First-principles data

Crystal	Space group	System	Method	Remark	Result	lab value
Ba2CuO3	Immm	neutral vacancy on the copper sublattice, Cu-rich chemical potentials	r2SCAN	-	unrelaxed E_form 3.59 eV; ΔM_tot 1 μ_B	-
O-terminated diamond(110)/Rh interface	-	-	r²SCAN with HSE06 band edges	this method failed its lab check	Ec − EF at the interface 3.62 eV; EF − Ev at the interface 1.68 eV	-
KAuSe2	P4/mbm	-	r²SCAN+rVV10	-	constant-volume specific heat capacity at 298 K 0.244 J/(g K)	-
MoWF10	P-1	-	HISS	-	largest local spin magnetic moment μ_spin 0.687 μ_B	-
GdCu2P2	I4/mmm	-	SevenNet-l3i5 (machine-learned potential)	-	ΔHf -0.69 eV/atom	-
B1 plutonium monoantimonide	-	(001)-oriented surface, t_film = 12.3 Å	r2SCAN	doubtful: the cell isn't fully relaxed	average DOS within approximately ±0.2 eV of the Fermi level 1.423 states/eV per atom; spin polarisation near the Fermi level 94.75 %; largest local spin magnetic moment μ_spin 4.996 μ_B	-
Sc4Se5S	C2/m	-	r²SCAN+SOC	The undoped crystal's own electrons and holes change the coefficient by 10 μV/K or more up to 10²⁰ per cm³ at 300 K, up to 10²⁰ at 600 K and up to 10²¹ at 900 K, and the second set's often at heavier doping and lower temperature too. Those values, of which some even have their sign reversed, hang on the overlap, and on giving electrons and holes the same relaxation time. r2SCAN can close a real gap. HSE06 gives these bands a gap of 0.40 eV	S (undoped, highest-σ direction, 300 K) -64 uV/K; S (undoped, highest-σ direction, 600 K) -54 uV/K; S (undoped, highest-σ direction, 900 K) -43 uV/K; undoped Seebeck coefficient along the second-best conducting direction at 300 K -74 uV/K; undoped Seebeck coefficient along the second-best conducting direction at 600 K -76 uV/K; undoped Seebeck coefficient along the second-best conducting direction at 900 K -81 uV/K	-
Cu2Ti3Nb2O12	C2	-	HSE06	-	calculated min. direct gap 2.63 eV; volumetric mass density 4.20 g/cm3; energy above the convex hull of competing phases 11 meV/atom	-
In7GaO12	C2/c	In migration by the vacancy mechanism, charge: 3, path: the easiest that leads in all three directions	r²SCAN on a learned potential's paths	-	3D migration energy Em restricted to the mobile ion's regular lattice sites 2.19 eV	-
ScAlN2	P-4m2	-	r2SCAN	-	lowest q = 0 optical phonon frequency ν_opt (minus sign if imaginary) 279.7 cm-1; lattice thermal conductivity at 300 K, averaged over x, y and z 92.55 W m⁻¹ K⁻¹; phonon thermal conductivity perpendicular to the c-axis at 300 K 105.8 W m⁻¹ K⁻¹; κL along the c axis at 300 K 66.14 W m⁻¹ K⁻¹; orientation-averaged phonon thermal conductivity at 300 K for isotopically pure material 92.62 W m⁻¹ K⁻¹	-
V4C	I4_1/amd	-	r2SCAN	-	unscreened free-carrier plasma energy ħω_p 2.36 eV; smallest principal value of unscreened ħω_p 1.88 eV; energy of the lowest plasmon mode 20.92 eV; solar absorptance of an opaque sample 40 %; daylight transmittance of a 10 nm film 15 %; hyperbolic bandwidth 0.00 eV	-
Cs4IrSO3	Cm	-	HSE06	doubtful: it includes the strain energy of another functional's geometry	ΔH_mix relative to Cs4IrO4 (C2/m) and Cs4IrS4 (C2/m) 17.15 meV/atom	-
dicobalt boride	I4/mcm	ferromagnetic configuration	r2SCAN	doubtful	volume 8.7 Å³ per atom	Co2B (I4/mcm): volume 8.85 Å³/atom (diffraction)
crystalline NbRu on HfO2, interfacial oxygen 7 nm⁻²	-	-	r2SCAN	a learned potential made the glass	Φm,vac (separated metal slab) 4.812 eV; work of adhesion Wad for rigid separation 2.592 J/m2	-
Ca7LaCo8N8	P-4m2	double counting: fixed, bands: r2scan, kelvin: 600	r²SCAN+DMFT at 600 K with a fixed double counting	-	magnetic-ion character at the poorer band edge in DMFT, set to 0 if gapless or if a wide band determines the gap 0.00 %	-
perovskite strontium hafnium sulfide	Pnma	evaluated at temperature T = 600 K	r2SCAN	-	κph ∥ a 1.3 W m⁻¹ K⁻¹; b-axis lattice thermal conductivity 1.2 W m⁻¹ K⁻¹; lattice thermal conductivity along the c axis 1.1 W m⁻¹ K⁻¹	-
cesium hexafluororhenate(IV)	P-3m1	-	LDA	-	calculated energy gap 1.17 eV	-
Al7P2AsSb4	R3m	silicon on the antimony site (site 1 of 4), substituted fraction x = 1/16	r2SCAN	doubtful: the moment doesn't fit the electron count, so bands are partly filled on this k-mesh	calculated maximum gap around the Fermi energy 0.650 eV; calculated gap between the highest occupied and lowest unoccupied levels 0.000 eV	-
LaNi3Cu2	P6/mmm	-	r2SCAN	-	occupation n_3d per Cu atom 9.7; centre of gravity of the occupied Cu 3d states with respect to the Fermi energy -3.35 eV	-
Ti2PdZn2	Cmmm	-	r2SCAN	-	single-crystal elastic constant C11 234 GPa; single-crystal elastic constant C12 81.6 GPa; single-crystal elastic constant C13 90.1 GPa; single-crystal elastic constant C22 271 GPa; single-crystal elastic constant C23 48.0 GPa; single-crystal elastic constant C33 222 GPa	-
Ca2SnTe3	P-3m1	-	r2SCAN	-	bulk elastic modulus 41 GPa	-
NbFeRuZn	I-4m2	-	r2SCAN	-	volume 14.2 Å³ per atom	-
MnCrAsO6	P4_2nm	evaluated at temperature T = 300 K	r²SCAN+U	-	100 × F_cubic/F_harmonic at classical thermal displacements 12; four-phonon share of heat-carrying phonon scattering in per cent 2; coherences' conductivity κC as a percentage of total lattice thermal conductivity 1	-
CaI2·6H2O	P321	-	r²SCAN+rVV10	-	energy above the ground-state hull 0.0 meV/atom; E_coh 3.61 eV/atom; volumetric mass density 2.68 g/cm3; formation energy per atom including spin-orbit coupling -1.211 eV/atom	density 2.55 g/cm³ (298 K)
MnPt6Sn	P4/mmm	-	r2SCAN	-	average net Bader charge per Mn atom 1.13 e; average net Bader charge per Pt atom -0.39 e; average net Bader charge per Sn atom 1.24 e	-
Sn2O3	P21/c	-1.5% biaxial strain in the (001) plane	PBEsol	-	strain energy 4.011 meV/atom; direction-averaged in-plane stress σip (positive for tension) -3.110 GPa	-
indium disilicate	C2/m	evaluated at temperature T = 600 K	r2SCAN	-	κph ∥ a 4.5 W m⁻¹ K⁻¹; b-axis lattice thermal conductivity 3.9 W m⁻¹ K⁻¹; lattice thermal conductivity along the c axis 4.9 W m⁻¹ K⁻¹	-
Ba2AgCuTe2F2	P-4m2	-	SevenNet-l3i5 (machine-learned potential)	-	lowest q = 0 optical phonon frequency ν_opt (minus sign if imaginary) -44.50 cm-1	-
MnAmOTe2	C2/m	-	r2SCAN	-	bulk elastic modulus 58 GPa	-
TiZrSeTe3	P3m1	-	rVV10	-	volume 28.9 Å³ per atom	-
NaLaGa4S8	Fddd	Mg on Ga's site, site 32h at 0.09 0.3 0.25	r²SCAN with HSE06 band edges	-	number of singly occupied orbitals in the +1 charge state 0.00; number of singly occupied orbitals in the 0 charge state 1; number of singly occupied orbitals in the -1 charge state 0.00	-
InAlIrO6	P-31c	-	r2SCAN	-	CBM effective mass 3.30 m0	-